{"formula": "2H-silicon carbide", "sg": "P6₃mc, #186", "case": "+1% (0001) biaxial strain", "xc": "DFT-PBEsol", "aggregate shear-wave velocity V_S [km s⁻¹]": 7.569, "Θ_D (elastic) [K]": 1131, "lab value": "unstrained SiC (3C, F-43m): Debye temperature 1200 K (quoted as acoustic-phonon Debye temperature, approximate); unstrained SiC (phase not stated): transverse speed of sound 7.49 km/s"}
{"formula": "Cs3RbF4", "sg": "Pm-3m", "xc": "PET-OMAD-S (machine-learned potential)", "aggregate shear-wave velocity V_S [km s⁻¹]": 1.600, "Θ_D (elastic) [K]": 180.8}
{"formula": "magnesium silicide (Mg₂Si)", "sg": "Fm3̄m, #225", "case": "uniaxial strain ∥ [111]: -1.6%", "xc": "DFT-PBEsol", "aggregate shear-wave velocity V_S [km s⁻¹]": 4.703, "Θ_D (elastic) [K]": 561.0, "lab value": "unstrained Mg2Si (Fm-3m): Debye temperature 578 K (from elastic constants, from measured elastic constants)"}
{"formula": "NaInSe2", "sg": "R-3m", "case": "+1.2% biaxial strain in the (0001) plane", "xc": "DFT-PBEsol", "aggregate shear-wave velocity V_S [km s⁻¹]": 2.171, "Θ_D (elastic) [K]": 248.3}
{"formula": "K8Te3Se", "sg": "Pm-3m", "xc": "PET-OMAD-S (machine-learned potential)", "aggregate shear-wave velocity V_S [km s⁻¹]": 1.698, "Θ_D (elastic) [K]": 161.9}
{"formula": "YLuNi2Sb2", "sg": "P-4m2", "xc": "PET-OMAD-S (machine-learned potential)", "aggregate shear-wave velocity V_S [km s⁻¹]": 2.543, "Θ_D (elastic) [K]": 309.2}
{"formula": "Ga₂AlPAs₂", "sg": "I4̄m2, #119", "xc": "DFT-PBEsol", "aggregate shear-wave velocity V_S [km s⁻¹]": 3.188, "Θ_D (elastic) [K]": 376.8}
{"formula": "ScAlN2", "sg": "P-4m2", "case": "-1.6% biaxial strain in the (001) plane", "xc": "DFT-PBEsol", "aggregate shear-wave velocity V_S [km s⁻¹]": 3.937, "Θ_D (elastic) [K]": 575.0}